{"compound": "amorphous Al-Zr-Nb-O (cation ratio Al:Zr:Nb = 61:32:7)", "method": "r²SCAN+rVV10", "remark": "a learned potential made the glass", "mass density (ρ) [g/cm3]": 4.22}
{"compound": "intermetallic SmCuSn", "space_group": "#186", "method": "hybrid DFT (HSE06)", "σ/τ at zero doping and T = 300 K [×10¹⁸ per Ω m s]": 82, "σ/τ at zero doping and T = 600 K [×10¹⁸ per Ω m s]": 82, "σ/τ at zero doping and T = 900 K [×10¹⁸ per Ω m s]": 83}
{"compound": "lanthanum yttrium iridium oxide (LaYIrO6)", "space_group": "#163", "method": "DFT (r2SCAN)", "size of the spin moment per iridium atom with spin-orbit interaction included [μ_B]": 1.09, "size of the spin moment per oxygen atom with spin-orbit interaction included [μ_B]": 0.16}
{"compound": "palladium boride (Pd8B)", "space_group": "#225", "method": "DFT (r2SCAN)", "calculated density [g/cm3]": 11.12, "energy of cohesion [eV per atom]": 4.45, "D(E_F) [per eV per atom]": 0.851}
{"compound": "Fm-3m LiBr(100) on Pnnm FeAs2(101)", "method": "r²SCAN+rVV10 with HSE06 band edges", "valence band offset ΔE_v (positive if lower in FeAs2) [eV]": -2.43, "conduction band offset ΔE_c (positive if lower in FeAs2) [eV]": 2.38}
{"compound": "intermetallic CoSn2", "space_group": "#140", "experimental value": "volume 18.42 Å³/atom (diffraction)", "method": "r²SCAN+rVV10", "volume [Å³/atom]": 17.9}
{"compound": "yttrium silver silicide (Y5AgSi2)", "space_group": "#140", "method": "DFT (r2SCAN)", "nearest-neighbour Si–Si distance [Å]": 2.60, "shortest Y–Si bond length [Å]": 2.98, "shortest Y–Ag bond length [Å]": 3.20}
{"compound": "calcium lead sulfide (Ca3PbS4)", "space_group": "#47", "method": "DFT (r2SCAN)", "average electron effective mass [m₀]": 0.52}
{"compound": "CO2", "space_group": "#64", "experimental value": "CO2 (solid, Pa-3): density 1.56 g/cm³ (solid)", "method": "r²SCAN+rVV10", "calculated density [g/cm3]": 1.808, "mean nearest-neighbour distance [Å]": 1.161, "minimum first-shell distance around C [Å]": 1.161, "longest C–neighbour distance in the first coordination sphere [Å]": 1.161}
{"compound": "Er3NiAl3Ge2", "space_group": "P-62m", "method": "DFT (r2SCAN)", "shear modulus G [GPa]": 68.4, "elastic modulus (E) [GPa]": 167, "negative ratio of transverse to axial strain": 0.22, "calculated density [g/cm3]": 7.78, "B [GPa]": 97.7, "universal anisotropy index A^U": 0.52}
{"compound": "bismuth selenide (Bi2Se3)", "space_group": "#164", "experimental value": "Bi2Se3 (R-3m): formation enthalpy -33.5 kcal/mol (298 K, high-temperature calorimetry)", "method": "rVV10", "ΔE_f [eV per atom]": -0.37}
{"compound": "HfV2O7", "space_group": "Pa-3", "system": "Al on Hf's site", "method": "r²SCAN with HSE06 band edges", "remark": "further charges may be stable", "number of unpaired electrons (q = 0)": 1, "number of unpaired electrons (q = -1)": 0.00}
{"compound": "C14H13N3O4S2", "space_group": "#2", "method": "r²SCAN+SOC", "SOC-corrected r2SCAN band gap [eV]": 2.15}
{"compound": "SbN", "space_group": "C2/m", "method": "rev-vdW-DF2", "remark": "doubtful", "lattice parameter c [Å]": 8.936}
{"compound": "intermetallic Ca2ZnAl", "space_group": "#123", "method": "DFT (r2SCAN)", "unscreened plasma frequency [eV]": 5.37, "rms Fermi velocity ⟨v_F²⟩^(1/2) [×10⁵ m/s]": 7.19, "ρ·λ [×10⁻¹⁶ Ω m²]": 13.1, "minimum plasma energy ħω_p [eV]": 4.71, "largest principal plasma frequency [eV]": 5.67, "ρλ product along the best axis [×10⁻¹⁶ Ω m²]": 12.0}
{"compound": "As2O7Zn2", "space_group": "#15", "method": "DFT (r2SCAN)", "E(VB) − E(VB−1) [eV]": 0.21}
{"compound": "BiNiO6Sb", "space_group": "#102", "system": "at 300 K", "method": "r²SCAN+U", "frequency ω at which the normalized cumulative κ_L reaches 50% [1/cm]": 68, "frequency ω at which the normalized cumulative κ_L reaches 90% [1/cm]": 152}
{"compound": "intermetallic MgZr2Sn", "space_group": "#123", "method": "optB86b-vdW", "remark": "without LO-TO splitting", "highest phonon wavenumber at q = 0 (without LO–TO splitting) [1/cm]": 265}
{"compound": "At3Rh", "space_group": "#12", "method": "r²SCAN+rVV10", "volume [Å³/atom]": 35.2}
{"compound": "intermetallic AuAg6", "space_group": "#166", "system": "at 5 GPa", "method": "GFN1-xTB (tight binding)", "volume [Å³/atom]": 18.4}
{"compound": "Ca2(OH)2BrCl", "space_group": "P3m1", "method": "DFT (r2SCAN)", "avg. Bader vol. (Ca) [Å3]": 12.9, "avg. Bader vol. (O) [Å3]": 18.0, "avg. Bader vol. (H) [Å3]": 2.4, "avg. Bader vol. (Br) [Å3]": 35.3, "avg. Bader vol. (Cl) [Å3]": 30.9}
{"compound": "ZnFeS2", "space_group": "P-4m2", "system": "temperature: 300", "method": "DFT (r2SCAN)", "four-phonon scattering fraction for heat-carrying modes at 300 K from the Boltzmann transport equation with r2SCAN [%]": 27.6, "thermal-conductivity-weighted median phonon mean free path at 300 K from r2SCAN BTE calculations [nm]": 275.5}
{"compound": "FePd3Pt2", "space_group": "P21/m", "method": "DFT (r2SCAN)", "unscreened plasma frequency [eV]": 5.06, "rms Fermi velocity ⟨v_F²⟩^(1/2) [×10⁵ m/s]": 4.28, "ρ·λ [×10⁻¹⁶ Ω m²]": 9.87, "minimum plasma energy ħω_p [eV]": 3.75, "largest principal plasma frequency [eV]": 6.44, "ρλ product along the best axis [×10⁻¹⁶ Ω m²]": 5.87}
{"compound": "Ba2RhPdGa", "space_group": "P4/nmm", "system": "(100) surface, 8.9 Å film", "method": "hybrid DFT (HSE06)", "density of states within about 0.2 eV of the Fermi energy [states/eV per atom]": 0.403}
{"compound": "CuMgO6Si2", "space_group": "#15", "method": "r²SCAN+U", "T_N [K]": 10, "magnetic transition temperature from mean-field theory (MFT) [K]": 16, "Curie-Weiss temperature θ_CW [K]": 1.9, "magnon bandwidth W [meV]": 13, "spin-wave velocity v_sw (maximum) [km s⁻¹]": 2.8, "lowest magnon propagation speed [km s⁻¹]": 1.5}
{"compound": "Tl2LaP2S7", "space_group": "C2/m", "method": "r²SCAN+rVV10 shifted to the HSE06 gap", "direct absorption edge (α = 1 μm⁻¹) [eV]": 3.53, "computed onset energy in excess of the band gap E_g [eV]": 0.47, "direct absorption edge (α = 10 μm⁻¹) [eV]": 4.03, "absorption coefficient at 589 nm from direct transitions [per μm]": 0.00, "maximum theoretical PV efficiency for a 0.5-micrometer-thick absorber (direct absorption only) [%]": 1.5}
{"compound": "CuAgZn", "space_group": "Imm2", "method": "DFT (r2SCAN)", "computed bandgap energy [eV]": 0.00}
{"compound": "LiAlTe2", "space_group": "I-42d", "method": "r²SCAN+rVV10", "ΔE_f [eV per atom]": -0.83}
{"compound": "CuPtO3", "space_group": "Cmmm", "method": "DFT (r2SCAN)", "volume [Å³/atom]": 10.8}
{"compound": "niobium germanide (NbGe2)", "space_group": "#181", "method": "DFT (r2SCAN)", "number of electrons in occupied 4d states per Nb atom": 4.5, "barycentre of the filled part of the Nb 4d band referenced to the Fermi energy [eV]": -2.65, "number of electrons in occupied 4s states per Ge atom": 1.3, "barycentre of the filled part of the Ge 4s band referenced to the Fermi energy [eV]": -8.85, "number of electrons in occupied 4p states per Ge atom": 2.6, "barycentre of the filled part of the Ge 4p band referenced to the Fermi energy [eV]": -4.00}
{"compound": "praseodymium palladium silicide (PrPdSi)", "space_group": "#14", "method": "DFT (r2SCAN)", "stiffness coefficient c44 [GPa]": 44.9, "stiffness coefficient c55 [GPa]": 47.8, "stiffness coefficient c66 [GPa]": 43.3, "stiffness coefficient c15 [GPa]": -4.6, "stiffness coefficient c25 [GPa]": 12.2, "stiffness coefficient c35 [GPa]": -10.9}
{"compound": "C32H22Cd2N6O14", "space_group": "#2", "method": "r²SCAN+rVV10", "effective density of states in the valence band at 300 K [cm⁻³]": 1.4e+21, "E(VB) − E(VB−1) [eV]": 0.00}